First-principles data

PET-OMAD-S (machine-learned potential) run on CoIrNb (P63/mmc), pressurized to 4 GPa finished: min. optical phonon freq. at Γ (imag. as negative) = 114.2 cm-1
r2SCAN+rVV10 run on MgH10As4O16 (P-1) finished: effective electron mass at 26° to the [111] direction = 0.48 mₑ, effective electron mass at 23° to the [1−11] direction = 0.52 mₑ, effective electron mass at 11° to the [10−1] direction = 0.54 mₑ
HSE06 run on MgZnSe2 (Cm), interstitial Se (remark: further charges may be stable) finished: charge-state transition level (2+/0) referenced to the VBM = 0.25 eV, charge-state transition level (2+/0) under the CBM = 2.74 eV, charge-state transition level (0/2−) referenced to the VBM = 2.87 eV, charge-state transition level (0/2−) under the CBM = 0.12 eV
r2SCAN run on tridymite-type aluminium phosphate (P63mc) finished: average electronic permittivity ε_el = 1.95 [experimental value: AlPO4 (P3221): electronic permittivity = 2.32 (in the basal plane, optical value quoted from Weber's handbook)]
r2SCAN+rVV10 run on glassy Zn16.5Ge11.8Si7.9In3.1O60.6 (remark: a learned potential made the glass) finished: electronic dielectric constant ε_el = 3.21, static dielectric constant ε_0 = 9.29
PBEsol run on Be2Ga2O5 (Ima2), (100) surface (remark: may be polar) finished: surface energy γ = 2.2 J/m^2
HISS run on ZnSr2TeO6 (C2/m), Ag(Zn), on 1 of 4 sublattice sites finished: calculated HOMO-LUMO gap = 2.801 eV, net spin magnetic moment per cell = 1 μ_B, maximum local spin moment = 0.633 μ_B
r2SCAN run on Al3NiY (Pnma) finished: bulk modulus B = 101 GPa
PBEsol run on BiLu2PO8 (C2) finished: average volume per atom = 12 Å3/atom
r2SCAN run on NaBa2OsO6 (Fm-3m), (100) surface, ending in O over 2 Ba finished: work function Φ = 3.4 eV
r2SCAN+rVV10 run on Mg2P2Se6 (R-3), absolute temperature 300 K finished: a-axis κ_ph within one 100 nm crystallite = 4.2 W m-1 K-1, phonon thermal conductivity in the b direction inside one 100 nm grain = 4.2 W m-1 K-1, single-grain lattice thermal conductivity κ_l (c axis, 100 nm grain) = 0.63 W m-1 K-1
r2SCAN run on In2MgGeO6 (R3) finished: largest component of the Pockels tensor = 2.39 pm/V, largest EO figure of merit n³r = 19.4 pm/V, maximum n³r/ε with ε along the applied field = 1.42 pm/V